At the HSE06 level, α-BaZn2P2 shows a ΔHf of -0.81 eV per atom. At the MS2 level, orthorhombic PdPtGe2 (Pmc2_1, orthorhombic) ((1,1) superlattice) shows a DOS within ~0.4 eV of EF of 0.289 states/eV per atom. According to r²SCAN, rhombohedral La2GaAlO6 (R-3, rhombohedral) has a calculated density of 6.89 g/cm3, a formation energy with respect to competing phases of 4 meV/atom and an E_coh of 6.42 eV per atom. At the PBEsol level, tetragonal BeZnS2 (P-4m2, tetragonal) (-2.4% [100] uniaxial strain) (remark: without LO-TO splitting) shows a highest optical phonon frequency at Γ of 578 cm-1. According to r2SCAN+rVV10, trigonal TaMoS4 (P3m1, trigonal) has a calculated density of 5.95 g/cm3, a formation energy with respect to competing phases of 40 meV/atom, an E_coh of 5.47 eV per atom and a DOS at EF of 0.20 per eV per atom. According to GW (G₀W₀@PBEsol), ZnTe (zinc telluride) (under 0.5 GPa) has a computed band gap Eg of 2.29 eV. Measurements on ZnTe (F-43m) at ambient pressure find a band gap of 2.2 eV (approximate). At the r²SCAN level, rhombohedral Hg2GeF6 (R3m, rhombohedral) shows a computed smallest direct gap of 2.49 eV. At the PBEsol level, tetragonal B2AlSb3 (I-4m2, tetragonal) shows a lowest Γ-point phonon frequency excluding acoustic modes (imaginary reported as negative) of 58.95 cm-1, a κl,avg (300 K) of 42.71 W m-1 K-1, a κL (⊥ c, 300 K) of 50.89 W m-1 K-1 and an isotopically pure lattice thermal conductivity κ_pure at 300 K, averaged over x, y and z of 45.13 W m-1 K-1. At the r2SCAN+rVV10 level, orthorhombic CsNaTiSe3 (Cmcm, orthorhombic) shows a wavenumber of the softest optical phonon of -26 cm-1 and a frequency of the highest optical mode at the Γ point (LO–TO splitting included) of 390 cm-1. According to r²SCAN, trigonal NiCuAl3 (P3m1, trigonal) has a calculated density of 4.82 g/cm3, a formation energy with respect to competing phases of -26 meV/atom, an E_coh of 4.32 eV per atom and a DOS at EF of 0.19 per eV per atom. At the r2SCAN+rVV10 level, rhombohedral BaUO4 (barium monouranate) (R-3m, rhombohedral) shows a ΔHf of -3.42 eV per atom. Experimentally, BaUO4 (Pbcm) has a formation enthalpy of -1988 kJ/mol. According to PBEsol, MoSi2-type Ti2Pd has an Allen–Dynes logarithmic average frequency of 16.1 meV and a product λ⟨ω²⟩ of EPC constant and mean square phonon frequency of 122 meV².